compound  space group  case  theory  remark  resistivity at 300 K [μΩ cm]  measured
body-centered cubic Rb  -  +0.8% biaxial strain in the (111) plane  r2SCAN meta-GGA  -  5  unstrained Rb (Im-3m): resistivity 12.1 μΩ cm (293 K)
rock salt ZrN  -  +3.6% biaxial strain in the (001) plane, other dimensions held  DFT (PBEsol)  -  16  unstrained ZrN (fcc, Fm-3m): resistivity 21 μΩ cm
VNbCN  #156  on the lattice of HfNbCN  DFT (PBEsol)  -  58  -
B2 MgY  -  -  r2SCAN meta-GGA  -  31  -
kotulskite (PdTe)  P63/mmc  -0.75% biaxial strain in the (0001) plane  DFT (PBEsol)  -  22  unstrained PdTe (NiAs-type hexagonal, P63/mmc): resistivity 61.7 μΩ cm (single crystal, 300 K, four-probe resistivity)
hcp Hf  -  at 1 GPa  r2SCAN meta-GGA  -  27  Hf (hcp, P63/mmc) at ambient pressure: resistivity 35.1 μΩ cm (298 K)
hexagonal TiB<sub>2</sub>  -  -2.4% uniaxial strain along [1-100]  r2SCAN meta-GGA  -  6  unstrained TiB2 (P6/mmm): resistivity 9 μΩ cm (298 K, probably sintered sample)
rock salt YAs  #225  -1.5% biaxial strain in the (001) plane  r2SCAN meta-GGA  doubtful  29  -
TiNbC<sub>2</sub>  #123  1 + 1 superlattice  r2SCAN meta-GGA  -  18  -
L12 ScGa3  Pm-3m  -  r2SCAN meta-GGA  -  13  -
Pd<sub>5</sub>HgAs  #123  -  r2SCAN meta-GGA  -  9  -
CaZnSi  #194  -  r2SCAN meta-GGA  -  80  -
Ni<sub>3</sub>Si  #221  -  DFT (PBEsol)  doubtful  36  resistivity 90 μΩ cm (295 K, upper end of the range 80–90 quoted in a review's table)
LuRhAl<sub>5</sub>  #123  -  DFT (PBEsol)  -  11  -
4H-Ag  #194  -  DFT (PBEsol)  -  2  Ag (fcc, Fm-3m): resistivity 1.62 μΩ cm (293 K)
B2 RuAl  Pm-3m  -  r2SCAN meta-GGA  -  7  resistivity 14.3 μΩ cm (polycrystal, 300 K, van der Pauw)